Formula & Space group & experiment & Functional & Result \\
\hline
CrV2O4 (chromium vanadium oxide) & I41/a & - & r2SCAN+U & magnetic moment on the chromium atom 3.08 μB; magnetic moment on the vanadium atom 1.60 μB \\
MnCoRuSb & F-43m & - & r²SCAN & magnetic moment on the manganese atom 3.62 μB; magnetic moment on the cobalt atom 1.39 μB; magnetic moment on the ruthenium atom 0.16 μB \\
K2AcNp3O12 & R-3m & - & r²SCAN & magnetic moment on the neptunium atom 0.59 μB \\
spinel cadmium thiochromite & - & ordered moment 3 μB (normal cubic spinel, single crystal, for Cr, 2 K, SQUID magnetometry) & r²SCAN & magnetic moment on the chromium atom 2.81 μB; magnetic moment on the sulfur atom -0.07 μB \\
MgCrTeO6 & P-31c & - & r²SCAN & magnetic moment on the chromium atom 1.99 μB; magnetic moment on the oxygen atom -0.07 μB \\
Tl2AgSn3S8 (thallium silver tin sulfide) & R3m & - & r2SCAN+rVV10 & magnetic moment on the silver atom 0.24 μB \\
Ti3Co20B6 & Fm-3m & - & r²SCAN & magnetic moment on the boron atom -0.09 μB \\
TlNiOs2O8 (thallium nickel osmium oxide) & P-3 & - & r2SCAN+U & magnetic moment on the nickel atom -1.58 μB; magnetic moment on the osmium atom 0.46 μB \\
FrCuAm2S4 (francium copper americium sulfide) & Cmcm & - & r2SCAN+rVV10 & magnetic moment on the copper atom -0.17 μB; magnetic moment on the americium atom 5.95 μB \\
Li3MnU3S8 (lithium manganese uranium sulfide) & R-3m & - & r²SCAN & magnetic moment on the manganese atom 4.36 μB; magnetic moment on the uranium atom 2.16 μB \\
SrMg30TiO32 (strontium magnesium titanium oxide) & P4/mmm & - & r2SCAN+U & magnetic moment on the titanium atom 1.33 μB \\
Ca2FeNb2O8 & C2/c & - & r2SCAN+U & magnetic moment on the iron atom 3.43 μB \\